| formula | space group | case | method | remark | result | measured |
|---|---|---|---|---|---|---|
| monoclinic CsFeI<sub>4</sub> | P2<sub>1</sub>/c | - | r²SCAN+U+rVV10 | - | B/G ratio 2.06; longitudinal sound velocity 1.99 km/s; transverse wave speed c<sub>T</sub> 1.08 km/s; Debye velocity 1.20 km/s; Debye temperature (Θ<sub>D</sub>) 102 K; κ<sub>ph</sub>,min 0.19 W m⁻¹ K⁻¹ | - |
| SiO<sub>0.181</sub>N<sub>1.213</sub> glass | - | - | r²SCAN+rVV10 | a learned potential made the glass; this method failed its lab check; its conductivities tend to be low | AF thermal conductivity at 600 K 1.80 W m⁻¹ K⁻¹ | - |
| β-O<sub>7</sub>Si<sub>2</sub>Y<sub>2</sub> | C2/m | biaxial ε<sub>∥</sub> = +1%, (001) plane | r2SCAN | - | min. optical phonon freq. at Γ (imag. as negative) 108.2 1/cm; relative permittivity ε<sub>r</sub> (electronic contribution, averaged over directions) 3.059; zero-frequency electronic refractive index (directional average) 1.749 | unstrained O7Si2Y2 (phase not stated): refractive index = 1.744 (at 589 nm, greatest principal value) |
| α-CTa<sub>2</sub> | P-3m1 | single iron impurity atom | r2SCAN | it replaces Ta | enthalpy of solution at saturation 1.79 eV; volume change of the host lattice -3.7 Å³ per solute atom; impurity moment μ<sub>imp</sub> 2.9 μB | - |
| orthorhombic Cu<sub>2</sub>PdSe<sub>4</sub> | Imma | - | r2SCAN | - | CIE 1976 lightness 80; CIE a* -4; b* value 4; C*<sub>ab</sub> 6 | - |
| orthorhombic ordered InTe<sub>0.5</sub>S<sub>0.5</sub> | Pmn2<sub>1</sub> | uniaxially strained by -1% along [001] | r2SCAN | - | min. optical phonon freq. at Γ (imag. as negative) 32.77 1/cm; relative permittivity ε<sub>r</sub> (electronic contribution, averaged over directions) 9.520; zero-frequency electronic refractive index (directional average) 3.086 | - |
| tetragonal Fe<sub>2</sub>PtRh<sub>5</sub> | I4/mmm | - | PBEsol+DMFT | - | theoretical band gap E<sub>g</sub> 0.00 eV | - |
| tetragonal Ba<sub>2</sub>CuO<sub>6</sub>Ru | I4/mmm | - | r²SCAN+U | - | V<sub>zz</sub> at the Ba nucleus -1.91 ×10²¹ V/m²; barium electric field gradient (EFG) asymmetry parameter 0.00; magnitude of e²qQ/h at the Ba site 10.9 MHz; highest NQR transition frequency for Ba 5.45 MHz; V<sub>zz</sub> at the Cu nucleus -19.6 ×10²¹ V/m²; copper electric field gradient (EFG) asymmetry parameter 0.00 | - |
| hexagonal La<sub>5</sub>O<sub>13</sub>Si<sub>3</sub> | P6<sub>3</sub>/m | - | HSE06 | - | maximum absolute local magnetic moment on La (atomic-sphere integration) 0.13 μB | - |
| tetragonal AsPRu<sub>2</sub>Y | I4mm | - | PET-OMat-S (machine-learned potential) | - | min. optical phonon freq. at Γ (imag. as negative) 105.9 1/cm | - |
| monoclinic Cl<sub>3</sub>FH<sub>2</sub>K<sub>6</sub> | C2/m | - | r²SCAN+rVV10 | - | enthalpy of formation -1.72 eV per atom | - |
| tetragonal ordered Sc<sub>0.5</sub>Al<sub>0.5</sub>N | I4<sub>1</sub>/amd | biaxial ε<sub>∥</sub> = -4.5%, (110) plane | Hartree-Fock | - | theoretical lowest direct band-gap energy E<sub>dir</sub> 8.968 eV | - |
| trigonal CaN<sub>2</sub>Zn<sub>2</sub> | P-3m1 | - | B3LYP | - | volume 12.7 Å³/atom | - |
| YRh<sub>2</sub>/6H-SiC(000-1) | - | - | r2SCAN | - | specific interface energy γ<sub>i</sub> 1.03 J/m² | - |
| FeZr2S4 | Cm | - | r2SCAN | - | per-atom electron population of the occupied Fe(3d) states 6.7; iron 3d band centre (filled states only, valence band top at zero) -2.68 eV; per-atom electron population of the occupied Zr(4d) states 2.8; per-atom electron population of the occupied S(3p) states 4.6; sulfur 3p band centre (filled states only, valence band top at zero) -4.17 eV | - |
| TiNb3Ga2C2 | P3m1 | - | r2SCAN | - | optical absorption per unit volume of a small spherical particle in water between 400 and 700 nm 11 μm²/μm³; optical absorption per unit volume of a small spherical particle in water between 700 and 1350 nm 5.2 μm²/μm³ | - |
| orthorhombic MgSb<sub>2</sub>Sr<sub>2</sub> | Cmc2<sub>1</sub> | - | HSE06 + spin-orbit coupling | - | undoped conductivity σ divided by scattering time τ at 600 K 4.7e-05 ×10¹⁸ per Ω m s; undoped conductivity σ divided by scattering time τ at 900 K 0.0039 ×10¹⁸ per Ω m s | - |
| tetragonal BaSbSc | P4/nmm | - | PBEsol | doubtful | intraband plasma frequency ω<sub>p</sub> (E ∥ c) 1.561 eV | - |
| hexagonal Al<sub>3</sub>AuGe<sub>2</sub>Mg<sub>3</sub> | P-62m | - | r2SCAN | - | average Bader volume per Mg atom 6.4 Å3; average Bader volume per Au atom 39.3 Å3; average Bader volume per Al atom 9.7 Å3; average Bader volume per Ge atom 36.8 Å3 | - |
| orthorhombic Bi<sub>2</sub>O<sub>5</sub>Ti | Pnma | holes in the valence band | r²SCAN + spin-orbit coupling | - | 600 K Seebeck coefficient when doped to 1e+18 carriers per cubic centimeter 734 μV K⁻¹; 600 K Seebeck coefficient when doped to 1e+19 carriers per cubic centimeter 536 μV K⁻¹; 600 K Seebeck coefficient when doped to 1e+20 carriers per cubic centimeter 339 μV K⁻¹; 600 K Seebeck coefficient when doped to 1e+21 carriers per cubic centimeter 151 μV K⁻¹ | - |
| orthorhombic CrCs<sub>2</sub>FeS<sub>4</sub> | Fddd | - | HSE06 | - | theoretical band gap E<sub>g</sub> 1.91 eV | - |
| P-6m2 WC(11-20) on R-3 CaPtF6(01-12) | - | - | r²SCAN+rVV10 | this method failed a lab check: work of separation | work of separation W<sub>sep</sub> 2.94 J/m² | - |
| cubic KNa<sub>2</sub>Sb | Fm-3m | - | r²SCAN+rVV10 | - | bulk elastic modulus 22 GPa | - |
| Ca(SH)Br | P63mc | - | r²SCAN+rVV10 | - | V<sub>zz</sub> at the Br nucleus -4.32 ×10²¹ V/m²; bromine electric field gradient (EFG) asymmetry parameter 0.00; magnitude of e²qQ/h at the Br site 32.2 MHz; highest NQR transition frequency for Br 16.1 MHz | - |
| Pd2AuZn6 | P-62m | - | r2SCAN | - | shear modulus G 26.9 GPa; Young's modulus E 75.4 GPa; Poisson ratio 0.40; crystallographic density D<sub>x</sub> 10.1 g cm⁻³; incompressibility K 122 GPa; elastic anisotropy (universal index) 0.43 | - |
| hexagonal InO<sub>3</sub>Y | P6<sub>3</sub>cm | at 300 kelvin | r2SCAN | - | κ<sub>lat</sub> 13 W m⁻¹ K⁻¹; isotope-pure lattice thermal conductivity (LTC) 13 W m⁻¹ K⁻¹; lattice thermal conductivity at a crystallite size of 100 nm 6.3 W m⁻¹ K⁻¹; lattice thermal diffusivity α<sub>L</sub> 5.3 mm²/s; constant-volume volumetric heat capacity ρc_v 2.37 MJ/(m³ K); heat-capacity-weighted anharmonic linewidth (% of frequency) 1.8 | - |
| trigonal Cl<sub>9</sub>Li<sub>2</sub>Rb<sub>3</sub>U | P-3m1 | - | r²SCAN+U | - | E<sub>hull</sub> 19 meV atom⁻¹; crystallographic density D<sub>x</sub> 3.22 g cm⁻³ | - |
| 1L-WSi<sub>2</sub>N<sub>4</sub>/1L-HfSSe | - | - | r²SCAN+rVV10 | - | binding energy per unit area 16.9 meV/Å^2; interlayer distance 3.39 Å; interface dipole -0.115 eV | - |
| tetragonal MgNi<sub>6</sub>V | P4/mmm | - | r2SCAN | - | optical absorption per unit volume of a small spherical particle in water between 400 and 700 nm 10 μm²/μm³; optical absorption per unit volume of a small spherical particle in water between 700 and 1350 nm 2.2 μm²/μm³ | - |
| tetragonal BaO | P4<sub>2</sub>/mnm | - | r2SCAN | without LO-TO splitting | maximum zone-center phonon frequency (no LO-TO splitting) 383 1/cm | BaO (Fm-3m): highest zone-centre phonon = 146 cm⁻¹ (infrared TO mode) |
| A-type La<sub>2</sub>O<sub>3</sub> | - | Al dopant on a La site next to a Sr dopant on a La site | PBE0 | - | ε(0/1-) − E<sub>v</sub> 1.22 eV | - |
| monoclinic B<sub>3</sub>Ca<sub>4</sub>LaO<sub>10</sub> | Cm | holes in the valence band | r²SCAN + spin-orbit coupling | - | maximum PF/τ at 300 K 6.2 ×10¹⁰ W/(m K² s); maximum PF/τ at 600 K 9.8 ×10¹⁰ W/(m K² s); maximum PF/τ at 900 K 10 ×10¹⁰ W/(m K² s) | - |